First-principles data

* Li2BaF4 (P4/nbm): DFT-r2SCAN density 3.69 g/cm³, cohesive energy 4.74 eV/atom
* BaTlI3 (R-3): HSEsol formation energy -1.4 eV per atom
* TaNbSi (P3m1): DFT (LDA) density of states within about 0.2 eV of the Fermi level 0.491 states/eV per atom, mean Fermi velocity 5.510 10⁵ m/s
* CuInO (Aem2): SevenNet-0 (machine-learned potential) formation energy -0.5 eV per atom
* Al2Ga2Ca (I4/mmm): phonons alone in PBEsol, at 300 K mean free path of electrons at 300 K 8.6 nm
* 3R-CaGe2 (R-3m): DFT-r2SCAN formation energy -0.6 eV per atom
* ThCr2Si2-type Pd2BaAs2, neutral Va_As, supercell size: 25 atoms: DFT-r2SCAN (remark: doubtful: the average over energy may be far from the value at the Fermi level itself, and can even change the other way) density of states within about 0.4 eV of the Fermi level 0.456 states/eV per atom
* chalcopyrite GaAgSe2: DFT-r2SCAN volume 25 Å³ per atom [lab value: volume 24.26 Å³/atom (diffraction)]
* BeTe (F-43m), uniaxial [111] strain of +2%: DFT-PBEsol hole mass (harmonic mean over directions) 0.281 m_e, shear modulus (Hill average) 40.59 GPa, Young's modulus (Hill average) 98.66 GPa, energy relative to the unstrained cell 3.017 meV/atom, uniaxial stress, positive in tension 2.323 GPa
* ordered SnS1.25Se0.75 (P3m1), free-standing 2D crystal, 1 ML: PBE+D3(BJ) cleavage energy 0.3 J/m²
* NiRu (R-3m): DFT-PBEsol resistivity times mean free path, ρλ (in the basal plane) 4.431 10⁻¹⁶ Ω m², resistivity times mean free path, ρλ (along c) 4.973 10⁻¹⁶ Ω m²
* SnHfC2 (P-4m2): AM05 (remark: without LO-TO splitting) highest zone-center phonon frequency 672 cm⁻¹
* ZnGa2Se4 (Ama2), -1% biaxial strain in the (001) plane: PET-MAD-S 1.6 (machine-learned potential) volume 24 Å³ per atom
* AlRu2Sc4Li (P4/mmm): DFT-r2SCAN phonon-limited resistivity at 300 K along the best direction in r2SCAN 12.07 μΩ cm, ratio of the highest to the lowest resistivity by direction in r2SCAN 1.97, phonon-limited resistivity at 77 K by Ziman's formula 2.30 μΩ cm, rise of the phonon-limited resistivity with temperature at 300 K in r2SCAN 0.38 % per K, Drude lifetime of the electrons at 300 K in r2SCAN 14.3 fs, plasma energy in r2SCAN 4.37 eV
* SrLiSb (Pnma): r2SCAN+rVV10 lowest optical vibration at Γ 64 cm⁻¹, highest vibration at Γ, with the longitudinal shift 349 cm⁻¹, mean frequency of the polar vibrations 117 cm⁻¹
* cubic BaFeO3 (Pm-3m): DFT-r2SCAN largest atomic moment 3.29 μB, magnetisation 0.76 T, size of the spin polarisation at Fermi level 98 %, lead of parallel spins over the best other order 14 meV per magnetic atom [lab value: saturation moment per atom 0.7 μB (cubic perovskite, powder, in a saturating field, magnetisation)]
* Ni2Ga3 (P-3m1): DFT-PBEsol lowest optical phonon at the zone centre (negative if imaginary) 128.4 cm⁻¹
* CoCuAl3 (P3m1): DFT-PBEsol density of states within about 0.2 eV of the Fermi level 0.272 states/eV per atom, shear modulus (Hill average) 87.65 GPa, Young's modulus (Hill average) 215.8 GPa, elastic constant C11 244.8 GPa, elastic constant C12 84.28 GPa, elastic constant C13 63.33 GPa
* Ta3NaN5 (Cmcm): DFT-r2SCAN density 9.98 g/cm³, energy above competing phases 42 meV/atom, cohesive energy 6.60 eV/atom, states at Fermi level 0.258 per eV per atom
* WTe2I (Pmmn): r2SCAN+rVV10 highest plasma frequency 5.59 eV, ratio of the highest to the middle plasma frequency 1.7
* Al3LaCa2Si3 (P-62m): DFT-r2SCAN volume 23 Å³ per atom
* ordered Ga0.75Al0.25N (Pm): DFT-r2SCAN calculated band gap 2.9 eV [lab value: Ga0.75Al0.25N (alloy): optical gap 4.2 eV (film, nanostructure, 10 K, approximate absorption edge, waveguide layer in GaN quantum dot heterostructure, photoluminescence excitation)]
* V2NaSe4 (P21/m): DFT-r2SCAN volume 23 Å³ per atom
* KAsF6 (P-1): r2SCAN, on the structure from r2SCAN+rVV10, of the electrons alone, at long wavelengths refractive index in r2SCAN 1.339, birefringence in r2SCAN 0.031
* Rb3AlC8Cl6 (P1): r2SCAN+rVV10 energy above competing phases 24 meV/atom
* rock-salt CaSe (Fm-3m), +2.25% uniaxial strain along [001]: DFT-PBE (remark: doubtful) mean electron effective mass 0.41 electron masses
* In2CdTe3 (P3m1): r2SCAN+rVV10 volume 35 Å³ per atom
* TlF (P213): r2SCAN+rVV10 calculated band gap 3.2 eV
* hexagonal CdS: HSE06@PBE calculated band gap 2.1 eV [lab value: band gap 2.5 eV (298 K)]
* Ga4SrAs4 (P-3m1): DFT-HSE06 calculated least direct gap 0.50 eV, density 5.14 g/cm³
* PtK2Br4 (P4/mmm): DD-r2SCANH with spin-orbit coupling excess of the least direct gap over the band gap by DD-r2SCANH 0.00 eV
* WCrFeO6 (P-421m): PBE+U formation energy -2.1 eV per atom